TiBi12O20 (I23) by GW (G0W0 from r²SCAN) => theoretical direct band gap 4.13 eV, spectral weight of the quasiparticle peak at the VBM 0.76, Z_CBM 0.82, theoretical E_g^SOC 3.42 eV, theoretical minimum direct band gap with spin-orbit coupling 3.74 eV [experiment: band gap = 3.1 eV (optical absorption edge)]
Nb2CuO6 (C2/m) by r2SCAN meta-GGA => theoretical direct band gap 1.25 eV
AlPO4 (P21) by HSE06 hybrid DFT => theoretical direct band gap 5.99 eV
Ba3InB3O9 (R-3) by GW (G0W0 from r²SCAN) => theoretical direct band gap 6.57 eV, spectral weight of the quasiparticle peak at the VBM 0.78, Z_CBM 0.85, theoretical E_g^SOC 6.39 eV, theoretical minimum direct band gap with spin-orbit coupling 6.57 eV
C15H14N3O2Pd (P-1) by r²SCAN+rVV10 => theoretical direct band gap 1.78 eV
BaCa2F8 (C2/m) by HSE06 hybrid DFT => theoretical direct band gap 2.90 eV, theoretical E_g^SOC 2.83 eV
SnTlI3 (Cmcm) by HSE06 hybrid DFT => theoretical direct band gap 2.33 eV, theoretical E_g^SOC 1.91 eV, density 5.60 g cm⁻³, formation energy with respect to competing phases 3 meV per atom
RuCa3O6 (P21/c) by HSE06 hybrid DFT => theoretical direct band gap 1.08 eV
WSm6O12 (R-3) by HSE06 hybrid DFT (remark: 4f levels left out) => theoretical direct band gap 4.46 eV
Cr5GaS8 (Cm) by HSE06 hybrid DFT => theoretical direct band gap 2.26 eV
GaNa2BS4 (I-4) by HSE06 hybrid DFT => theoretical direct band gap 4.29 eV, theoretical E_g^SOC 4.29 eV
BaPuAs2O8 (C2/m) by r2SCAN meta-GGA => theoretical direct band gap 1.27 eV, theoretical E_g^SOC 1.22 eV
LaSiF7 (P21/m) by HSE06 hybrid DFT => theoretical direct band gap 9.64 eV, theoretical E_g^SOC 9.56 eV
tetragonal As2O5 by HSE06 hybrid DFT => theoretical direct band gap 3.72 eV, density 4.45 g cm⁻³, formation energy with respect to competing phases -130 meV per atom [experiment: As2O5 (amorphous): density = 4.32 g/cm³ (298 K)]
2D layered perovskite Cs3Sb2I9 by r²SCAN-L => theoretical direct band gap 1.61 eV
Nb3Ba7O15 (P1) by r2SCAN meta-GGA => theoretical direct band gap 1.04 eV
AlCl3 (C2/m) by r2SCAN meta-GGA => theoretical direct band gap 6.05 eV
GaMg2BiN4 (Pmn21) by HSE06 hybrid DFT => theoretical direct band gap 1.55 eV
IrPaNa2O6 (C2/m) by HSE06 hybrid DFT => theoretical direct band gap 1.16 eV
CuCaF5 (C2/c) by r2SCAN meta-GGA => theoretical direct band gap 1.42 eV
LiAgFe2Te4 (I-4) by HSE06 hybrid DFT => theoretical direct band gap 1.48 eV, theoretical E_g^SOC 1.28 eV
TiCaN2 (I41/amd) by HSE06 hybrid DFT => theoretical direct band gap 0.39 eV
InRb3Br6 (P21/c) by HSE06 hybrid DFT => theoretical direct band gap 4.21 eV, theoretical E_g^SOC 4.02 eV
CsKNpS3 (C2/c) by HSE06 hybrid DFT => theoretical direct band gap 2.24 eV
rhombohedral CsGeCl3, based on the r²SCAN-rVV10 crystal structure by PBE0 => theoretical direct band gap 3.09 eV
Mg4Li10O9 (P42/nmc) by HSE06 hybrid DFT => theoretical direct band gap 5.60 eV, theoretical E_g^SOC 5.60 eV
ScNaTe2 (R-3m) by HSE06 hybrid DFT => theoretical direct band gap 2.15 eV, theoretical E_g^SOC 1.09 eV [experiment: band gap = 1.2 eV (powder, optical absorption)]
CeTlGeS4 (P-1) by HSE06 hybrid DFT => theoretical direct band gap 2.99 eV
In2ScNaBr6 (R3) by HSE06 hybrid DFT => theoretical direct band gap 3.55 eV, theoretical E_g^SOC 3.52 eV
TaCu2RbTe4 (Ama2) by HSE06 hybrid DFT => theoretical direct band gap 1.79 eV, theoretical E_g^SOC 1.71 eV, theoretical minimum direct band gap with spin-orbit coupling 1.76 eV
CdMg2Te3 (Pnnm) by r²SCAN+rVV10 => theoretical direct band gap 2.37 eV
C28H28Cu2I2N6S2 (P-1) by HSE06 hybrid DFT => theoretical direct band gap 2.50 eV, theoretical E_g^SOC 2.44 eV, theoretical minimum direct band gap with spin-orbit coupling 2.44 eV